Calculated properties

[r²SCAN] Ru2 Sc3 Y2 (C2/m, monoclinic): elastic constant (C46) = 3.5 GPa
[r²SCAN] La1 Ru2 Sn2 (I4/mmm, tetragonal): volume = 22.3 Å³/atom
[HSE] Ga1 Mo1 Ti4 (P4/mcc, tetragonal): formation energy = -0.01 eV/atom
[r²SCAN] Cr1 V2 Zn1 (P4/mmm, tetragonal): interband ε2 (3 eV) = 26, interband ε2 (5 eV) = 8.1
[r²SCAN] Sr2CaBiO6 (P21/c): shear modulus = 43.2 GPa, Young's modulus = 114 GPa, Poisson ratio = 0.31, density = 5.71 g/cm³, hydrostatic bulk modulus = 102 GPa, universal anisotropy index = 0.10
[r²SCAN] La3 Pd2 Rh1 (Cmmm, orthorhombic): mean Bader basin volume (La) = 21.8 Å³, mean Bader basin volume (Rh) = 26.1 Å³, mean Bader basin volume (Pd) = 26.5 Å³
[HSE06 with r2SCAN's spin-orbit shift] tungsten ditelluride/zirconium diselenide vdW heterojunction (remark: unreliable, as it has next to no gap): theoretical lower sheet's gap = 1.08 eV, theoretical upper sheet's gap = 1.14 eV
[r²SCAN] Mn1 N2 Sr1 (P1̄, triclinic): largest atomic moment = 1.29 μB, magnetisation = 0.00 T, lead of parallel spins over the best other order = -168 meV per magnetic atom
[HSE] rhombohedral CsGeI₃: theoretical least direct gap = 1.11 eV, theoretical band gap with spin-orbit coupling = 1.00 eV [experiment: band gap = 1.51 eV (20 K, band-edge photoluminescence peak), band gap = 1.6 eV]
[PBEsol+D3(BJ)] I1 Li1 O3 (P3, trigonal), neutral vacant iodine site (Va_I), pure-element reservoirs, 30-atom supercell (remark: doubtful: it includes the strain energy of another functional's geometry): formation energy = 7.19 eV
[r²SCAN] I6 O18 Pr2 (P2₁/c, monoclinic): electrons per atom (filled shells, Pr 5d) = 1.1, band centre from the valence band top (filled shells, Pr 5d) = -2.99 eV, electrons per atom (filled shells, I 5p) = 2.2, band centre from the valence band top (filled shells, I 5p) = -4.90 eV, electrons per atom (filled shells, O 2p) = 4.9, band centre from the valence band top (filled shells, O 2p) = -2.13 eV
[HISS] Ca1 Si1 Zn1 (P6₃/mmc, hexagonal): volume = 21.3 Å³/atom